Computed values

BaIn₄ in C2/m by r²SCAN → imaginary part of the interband dielectric function at 0.5 eV 75, imaginary part of the interband dielectric function at 0.75 eV 50, imaginary part of the interband dielectric function at 1 eV 36, imaginary part of the interband dielectric function at 1.25 eV 34, imaginary part of the interband dielectric function at 1.5 eV 31, imaginary part of the interband dielectric function at 2 eV 25
sodalite-type Sr₄Al₆O₁₂Se, mobile electrons by r2SCAN with spin–orbit coupling → Seebeck coefficient at 300 K and a carrier concentration of 1e+18 cm⁻³ -380 μV/K, Seebeck coefficient at 300 K and a carrier concentration of 1e+19 cm⁻³ -192 μV/K, Seebeck coefficient at 300 K and a carrier concentration of 1e+20 cm⁻³ -58 μV/K
RhAsCl2 in P3m1 by r2SCAN+rVV10 → formation energy relative to the convex hull 1 meV/atom, atomisation energy per atom 3.69 eV atom⁻¹, ρ_calc 4.82 g/cm³
alpha-VIr in Cmmm by r²SCAN → DOS within ~0.4 eV of E_F 0.627 states/eV per atom
t-HfO₂, mobile electrons by r2SCAN with spin–orbit coupling → maximum PF/τ at 300 K 8.0 ×10¹⁰ W/(m K² s), maximum PF/τ at 600 K 29 ×10¹⁰ W/(m K² s), maximum PF/τ at 900 K 56 ×10¹⁰ W/(m K² s)
Zr₂ON₂ in P1, C_N center, site 1a at 0.98 1.0 0.74 by HSE → ε(3+/2+) − E_v 1.13 eV, E_c − ε(3+/2+) 1.52 eV
monolayer gallium telluride stacked on monolayer zirconium triselenide by r2SCAN+rVV10 with HSE06 band edges (remark: this method failed a lab check: barrier for holes) → valence band offset ΔE_v (positive if lower in GaTe) -0.091 eV
Fe₄CoRh in F4̄3m by MS-B86bl → E_f 0.13 eV atom⁻¹
YSnF7 in P21/c, interstitial F by r2SCAN with HSE06 band edges → PL band width W(300 K) for electron capture by the 0 state 0.86 eV
B2 LaMg by r²SCAN → distance between the nearest lanthanum and magnesium atoms 3.45 Å
Eu₆TeO₁₂ in R3̄ by r2SCAN shifted to the HSE06 gap → direct optical absorption onset E_onset at 1 μm⁻¹ 3.25 eV, calculated absorption onset energy minus bandgap 0.04 eV, direct optical absorption onset E_onset at 10 μm⁻¹ 3.35 eV, α_dir(589 nm) 0.00 per μm, ideal solar cell efficiency η (thickness L = 0.5 μm, direct absorption) 2.5 %
Sn₂Ge₅Si in P3m1, +1.5% uniaxial strain along [0001] by GFN1-xTB (tight binding) → lowest ω_opt(Γ) (< 0 if imaginary) 31.79 1/cm
Li₂SnSe₃ in Cc by r2SCAN and r2SCAN+rVV10 (remark: signs depend on the cell's orientation) → electronic contribution to the electro-optic coefficient r33 -4.12 pm/V, electronic contribution to the electro-optic coefficient r11 -1.28 pm/V, electronic contribution to the electro-optic coefficient r53 -1.18 pm/V, electronic contribution to the electro-optic coefficient r13 0.67 pm/V, electronic contribution to the electro-optic coefficient r21 0.40 pm/V, electronic contribution to the electro-optic coefficient r42 0.98 pm/V
FrNa₂AsS₄ in I4̄2m, +2.25% biaxial strain in the (100) plane by r²SCAN → lattice constant c 9.115 Å, ρ_calc 3.265 g/cm³, mean distance to the closest neighbouring atom 2.517 Å, distance from sodium to the closest atom in its first coordination shell 2.832 Å, maximum first-shell bond length around sodium 2.917 Å, out-of-plane strain normal to (100) -1.675 %
ScHfSn4 in Amm2 by r²SCAN → unscreened plasma frequency 3.93 eV, root mean square (RMS) electron velocity on the Fermi surface 6.48 ×10⁵ m/s, ρλ 22.5 ×10⁻¹⁶ Ω m², smallest intraband plasma frequency 2.93 eV, maximum Drude plasma frequency 4.87 eV, ρλ product along the best axis 15.7 ×10⁻¹⁶ Ω m²
Sn₂TiO₄ in P4₂/mbc, -3% uniaxial strain along [110] by mBEEF → calculated minimum direct band gap 1.244 eV [expt.: Sn2TiO4 (P42/mbc): optical gap 1.5 eV (roughly, the onset of the photovoltage, at an unstated temperature, by surface photovoltage spectroscopy, on a powder)]